{"formula": "WTiMoS6", "sg": "P3m1", "xc": "PBEsol+DMFT", "γ_el [mJ/(mol K²)]": 3.555}
{"formula": "LaPd2Ga intermetallic", "sg": "R-3m", "xc": "PBEsol+DMFT", "γ_el [mJ/(mol K²)]": 5.128}
{"formula": "Mn4PdNi intermetallic", "sg": "Amm2", "xc": "PBEsol+DMFT", "γ_el [mJ/(mol K²)]": 26.370}
{"formula": "calcium ytterbium iron nitride (CaYbFeN2)", "sg": "C2/m", "xc": "r2SCAN", "hull distance [meV atom⁻¹]": 91, "atomisation energy per atom [eV per atom]": 4.65, "density of states at the Fermi level [per eV per atom]": 0.68, "unrenormalised electronic heat capacity coefficient [mJ/(mol K²)]": 8.05, "mass per unit volume [g/cm³]": 6.57, "formation energy with SOC [eV per atom]": -1.000}
{"formula": "AuPt2 intermetallic", "sg": "P-3m1", "xc": "PET-OMAD-S (machine-learned potential)", "absolute entropy at 298.15 K [J/(mol K)]": 127.14}
{"formula": "Rh2PdIn4 intermetallic", "sg": "I4/mmm", "xc": "r2SCAN", "hull distance [meV atom⁻¹]": 48, "atomisation energy per atom [eV per atom]": 3.99, "density of states at the Fermi level [per eV per atom]": 0.40, "unrenormalised electronic heat capacity coefficient [mJ/(mol K²)]": 6.51, "mass per unit volume [g/cm³]": 9.76}
{"formula": "Ti3NbPd", "sg": "C2/m", "xc": "r2SCAN", "hull distance [meV atom⁻¹]": 68, "atomisation energy per atom [eV per atom]": 5.12, "density of states at the Fermi level [per eV per atom]": 1.13, "unrenormalised electronic heat capacity coefficient [mJ/(mol K²)]": 13.35, "mass per unit volume [g/cm³]": 6.86}
{"formula": "hafnium platinum aluminum germanide (Hf3PtAl3Ge2)", "sg": "P-62m", "xc": "r2SCAN", "hull distance [meV atom⁻¹]": 93, "atomisation energy per atom [eV per atom]": 5.51, "density of states at the Fermi level [per eV per atom]": 0.56, "unrenormalised electronic heat capacity coefficient [mJ/(mol K²)]": 11.97, "mass per unit volume [g/cm³]": 10.28, "formation energy with SOC [eV per atom]": -0.697}
{"formula": "Ba3Pd2Au3 intermetallic", "sg": "Cmcm", "xc": "r2SCAN", "hull distance [meV atom⁻¹]": 17, "atomisation energy per atom [eV per atom]": 3.80, "density of states at the Fermi level [per eV per atom]": 0.31, "unrenormalised electronic heat capacity coefficient [mJ/(mol K²)]": 5.84, "mass per unit volume [g/cm³]": 8.70, "formation energy with SOC [eV per atom]": -0.721}
{"formula": "Ba4SiSeI2", "sg": "P2/m", "xc": "r2SCAN+rVV10", "hull distance [meV atom⁻¹]": 11, "atomisation energy per atom [eV per atom]": 4.01, "density of states at the Fermi level [per eV per atom]": 0.05, "unrenormalised electronic heat capacity coefficient [mJ/(mol K²)]": 0.96, "mass per unit volume [g/cm³]": 4.55, "formation energy with SOC [eV per atom]": -1.592}
{"formula": "Ni3Pd intermetallic", "sg": "Fmmm", "xc": "PBEsol+DMFT", "γ_el [mJ/(mol K²)]": 98.60}
{"formula": "amorphous Hf68Si21La11 oxide", "xc": "r2SCAN+rVV10", "remark": "a learned potential made the glass", "vibrational entropy at 300 K [k_B per atom]": 2.38, "E_ZPE [meV atom⁻¹]": 73.5}
{"formula": "CoNiAs", "sg": "F-43m", "xc": "PBEsol+DMFT", "γ_el [mJ/(mol K²)]": 8.181}
{"formula": "scandium oxide (Sc4O5)", "sg": "I4/m", "xc": "r2SCAN, harmonic, at constant volume", "isochoric heat capacity at 298 K from r2SCAN harmonic lattice dynamics [J/(mol K)]": 177.3}
{"formula": "NbZn15 intermetallic", "sg": "P-6m2", "xc": "r2SCAN", "hull distance [meV atom⁻¹]": 61, "atomisation energy per atom [eV per atom]": 1.78, "density of states at the Fermi level [per eV per atom]": 0.40, "unrenormalised electronic heat capacity coefficient [mJ/(mol K²)]": 15.2, "mass per unit volume [g/cm³]": 7.67}
{"formula": "barium copper hydride (Ba2CuH5)", "sg": "I4mm", "xc": "r2SCAN", "hull distance [meV atom⁻¹]": 63, "atomisation energy per atom [eV per atom]": 2.90, "density of states at the Fermi level [per eV per atom]": 0.03, "unrenormalised electronic heat capacity coefficient [mJ/(mol K²)]": 0.56, "mass per unit volume [g/cm³]": 4.58}
{"formula": "HgBeTe2", "sg": "Pmc21", "xc": "r2SCAN+rVV10", "vibrational entropy at 50 K [J/(mol K)]": 34.0, "vibrational entropy at 100 K [J/(mol K)]": 72.0, "vibrational entropy at 200 K [J/(mol K)]": 124.0, "vibrational entropy at 298 K [J/(mol K)]": 159.2, "vibrational entropy at 600 K [J/(mol K)]": 225.6, "vibrational entropy at 1000 K [J/(mol K)]": 275.6}
{"formula": "cubic stannic oxide (SnO2)", "sg": "Pa-3", "xc": "r2SCAN", "Cv (T = 50 K) [J/(mol K)]": 6.6, "Cv (T = 100 K) [J/(mol K)]": 20.7, "Cv (T = 200 K) [J/(mol K)]": 42.6, "Cv (T = 298 K) [J/(mol K)]": 55.5, "Cv (T = 600 K) [J/(mol K)]": 68.7, "Cv (T = 1000 K) [J/(mol K)]": 72.6, "experiment": "SnO2 (P42/mnm): heat capacity 52.59 J/(mol K) (298.15 K, evaluated compilation)"}
{"formula": "Mo3AsP2", "sg": "R32", "xc": "PBEsol+DMFT", "γ_el [mJ/(mol K²)]": 6.912}
{"formula": "W3Pt2Ni intermetallic", "sg": "P4/mmm", "xc": "PBEsol+DMFT", "γ_el [mJ/(mol K²)]": 9.726}
{"formula": "monoclinic gallia (Ga2O3)", "xc": "r2SCAN", "coefficient of linear expansion at 300 K averaged over the three principal axes [10⁻⁶/K]": 4.636, "thermodynamic Grüneisen parameter γ_th at 300 K": 0.877, "C_p at 300 K [J/(mol K)]": 91.70, "absolute entropy at 298.15 K [J/(mol K)]": 85.95, "experiment": "linear thermal expansion coefficient 3.65 10⁻⁶/K (295 K, powder X-ray diffraction), heat capacity 91.8 J/(mol K) (298 K), standard entropy 85 J/(mol K) (298.15 K, evaluated compilation)"}
{"formula": "HfPt2Cu intermetallic", "sg": "I4/mmm", "xc": "r2SCAN", "hull distance [meV atom⁻¹]": 0.0, "atomisation energy per atom [eV per atom]": 6.33, "density of states at the Fermi level [per eV per atom]": 0.35, "unrenormalised electronic heat capacity coefficient [mJ/(mol K²)]": 3.24, "mass per unit volume [g/cm³]": 16.99, "formation energy with SOC [eV per atom]": -0.908}
{"formula": "YPd8 intermetallic", "sg": "I4/mmm", "xc": "r2SCAN", "hull distance [meV atom⁻¹]": 3, "atomisation energy per atom [eV per atom]": 4.50, "density of states at the Fermi level [per eV per atom]": 1.05, "unrenormalised electronic heat capacity coefficient [mJ/(mol K²)]": 22.23, "mass per unit volume [g/cm³]": 10.89}
{"formula": "InSi18As6", "sg": "P-31m", "xc": "r2SCAN, quasi-harmonic to first order, at constant pressure, with the electrons' part, if any", "C_P (r²SCAN, T = 300 K) [J/(mol K)]": 530}